With r²SCAN+rVV10, we obtain for C24H28LiN8S4Sm in I-4 a V/N of 10.8 Å^3/atom. Experimentally, C14H10 (P21) at ambient pressure has a volume of 10.09 Å³/atom (diffraction). Calculations on C14H10 in P2_1 (at a pressure of 6 GPa) with r²SCAN+D3(BJ) yield a V/N of 7.5 Å^3/atom.